Task: estimate the r²SCAN+rVV10 result for BaSeS3 (Pnma) (at 300 K).
Answer: κ_L along a 1.1 W m⁻¹ K⁻¹, b-axis lattice thermal conductivity 1.3 W m⁻¹ K⁻¹ and κ_lat (c axis) 1.2 W m⁻¹ K⁻¹

Task: estimate the r²SCAN result for Cs3Pb2PaO6 (P-3m1).
Answer: average Bader charge of Cs 0.82 e, average Bader charge of Pb 1.11 e, average Bader charge of Pa 2.94 e and average Bader charge of O -1.27 e

Q: What does r²SCAN give for CrPd3Au4 (Immm)?
A: The Cr-projected spin moment magnitude from a calculation with spin-orbit coupling is 3.57 μB.

Q: What does r²SCAN give for Sc2AgS (Cmcm)?
A: The single-crystal elastic constant C44 is 49.8 GPa and the single-crystal elastic constant C55 is 63.1 GPa.

Q: What does r²SCAN+U+rVV10 give for K3TlFe2Cl9 (Cm)?
A: The volume is 27.0 Å³/atom.

Q: What does r²SCAN give for PdCuAl2 (P4/mmm)?
A: The σ_abs/V for a small spherical nanoparticle in water at λ = 400–700 nm is 15 μm²/μm³ and the σ_abs/V for a small spherical nanoparticle in water at λ = 700–1350 nm is 7.9 μm²/μm³.

Task: estimate the GGA-PBEsol result for a film, in (001) orientation, of Ti2TaNb8 (thickness ≈ 12 Å, indices referred to the ordered cell, Sc substituted for the outermost Nb).
Answer: E_vac − E_F 3.08 eV

Task: estimate the r²SCAN+rVV10 result for ReBr4 (C2/m).
Answer: formation energy per atom -0.38 eV per atom

Q: What does r²SCAN give for YO2 (P42/mnm)?
A: The volume is 15.7 Å³/atom.
Experimentally, YO2 (P21/c) has a volume of 17.16 Å³/atom (diffraction).

Task: estimate the r²SCAN result for PbLa2SnO6 (R3).
Answer: lowest zone-center optical phonon frequency (negative if imaginary) 85.21 1/cm, mean high-frequency relative permittivity 4.738, polarization-averaged long-wavelength refractive index 2.177 and optical birefringence (extraordinary minus ordinary) -0.057

Q: What does HSE give for Co5IrNi3 (P31m) (remark: doubtful: the cell isn't fully relaxed)?
A: The net magnetic moment μ is 1.52 μB per atom.

Q: What does HSE give for Y4SnSeS2 (P2/m)?
A: The computed E_g^SOC is 0.00 eV.